DFT results

| Crystal | Symmetry | System | Functional | Volume per atom [A^3/atom] | expt. |
|---|---|---|---|---|---|
| Ni$_5$Pt$_6$ | P1 | - | r2SCAN | 13.5 | - |
| AlV$_2$O$_4$ | I4$_1$/amd | - | r2SCAN+U | 10.1 | AlV2O4 (Fd-3m): volume = 9.82 Å³/atom (diffraction) |
| Rb2GaAlSn4 | C2 | - | r2SCAN | 30.7 | - |
| NaLi2AsBr6 | R3 | - | r2SCAN+rVV10 | 25.5 | - |
| ScZr$_4$N | C2/c | - | r2SCAN | 20.3 | - |
| 87R-SiC | R3m | +0.8% biaxial strain in the (0001) plane | HSE06 | 10.4 | unstrained SiC (R3m): volume = 10.34 Å³/atom (diffraction) |
| BaMgAl2Si | Imm2 | - | r2SCAN | 23.7 | - |
| HfTa$_2$NbC$_4$ | Pmm2 | - | LDA | 11.0 | - |
| Cu$_4$Zn$_2$SnGeSeS$_3$Te$_4$ | Cm | - | PET-OMat-S (machine-learned potential) | 24.5 | - |
| L12 Pt$_3$In | - | +2.25% uniaxial strain along [111] | r2SCAN | 16.3 | unstrained Pt3In (Pm-3m): volume = 15.86 Å³/atom (diffraction) |
| TiPdAl | P6$_3$/mmc | - | MACE-MPA-0 (machine-learned potential) | 15.4 | - |
| Cs$_2$SrF$_4$ | I4/mmm | - | PBEsol | 23.4 | - |